| Compound | Space group | Case | Theory | Remark | Result | observed |
|---|---|---|---|---|---|---|
| trigonal barium magnesium phosphide (BaMg2P2) | P-3m1 | v(Ba) | r²SCAN+rVV10 with HSE06 band edges | - | full width at half maximum of the emission band at 300 K for electron capture at charge -1 0.34 eV | - |
| hexagonal zinc tungsten nitride (ZnWN2) | P63/mmc | - | r²SCAN with spin–orbit coupling | The undoped crystal's own electrons and holes change the coefficient by 10 μV/K or more up to 10¹⁸ per cm³ at 600 K and up to 10¹⁹ at 900 K, and the second set's often at heavier doping and lower temperature too. Those values, of which some even have their sign reversed, hang on the gap, and on giving electrons and holes the same relaxation time. r2SCAN usually makes a gap too narrow. HSE06 gives these bands a gap of 0.95 eV | intrinsic S at 300 K -201 μV K⁻¹; intrinsic S at 600 K -140 μV K⁻¹; intrinsic S at 900 K -112 μV K⁻¹ | - |
| Hf3Si2 contact on diamond(111) | - | - | r2SCAN meta-GGA | - | interfacial energy σ 3.35 J/m2 | - |
| tetragonal Zr2TcIn intermetallic | P4/mmm | - | r2SCAN meta-GGA | - | calculated E_gap 0.00 eV | - |
| monoclinic chromium titanium sulfide (CrTi2S6) | C2/m | - | r²SCAN+rVV10 | - | density of electronic states at εF 0.27 per eV per atom | - |
| rhombohedral bismuth indium telluride (Bi3InTe6) | R3m | - | r²SCAN+rVV10 shifted to the HSE06 gap | - | calculated blueshift of the absorption onset from the bandgap 0.67 eV; energy at which direct absorption first reaches 10 per micrometre 1.37 eV; α_direct at λ = 589 nm 57 per μm; ideal solar cell efficiency for a 0.5 μm thick absorber with direct absorption only 8.9 % | - |
| triclinic S3SiTl2 | P-1 | Tl(i) | r²SCAN+rVV10 with HSE06 band edges | - | transition level ε(+/0) measured from the VBM 2.50 eV; transition level ε(+/0) measured down from the CBM 0.14 eV | - |
| tetragonal strontium beryllium nitride (SrBe2N2) | I4/mcm | - | r2SCAN meta-GGA | - | bulk elastic modulus 113 GPa | - |
| tetragonal lanthanum antimonide (La2Sb) | I4/mmm | - | r²SCAN+rVV10 | - | atomic volume 32.5 Å³ per atom | volume 32.32 Å³/atom (diffraction) |
| monoclinic copper chromium fluoride (Cu3CrF8) | C2 | - | r²SCAN+U | - | Fermi-level DOS projected onto Cu 3d orbitals (per eV per Cu atom) 0.63; Fermi-level DOS projected onto Cr 3d orbitals (per eV per Cr atom) 0.008; Fermi-level DOS projected onto F 2p orbitals (per eV per F atom) 0.030 | - |
| orthorhombic zirconium rhodium silicide (ZrRh4Si2) | Pnma | - | r2SCAN meta-GGA | - | average Bader volume per Zr atom 12.5 Å3; average Bader volume per Rh atom 16.7 Å3; average Bader volume per Si atom 10.1 Å3 | - |
| triclinic BrClPdS | P-1 | - | r²SCAN+rVV10 shifted to the HSE06 gap | - | calculated blueshift of the absorption onset from the bandgap 0.16 eV; energy at which direct absorption first reaches 10 per micrometre 2.72 eV; α_direct at λ = 589 nm 0.00 per μm; ideal solar cell efficiency for a 0.5 μm thick absorber with direct absorption only 11.6 % | - |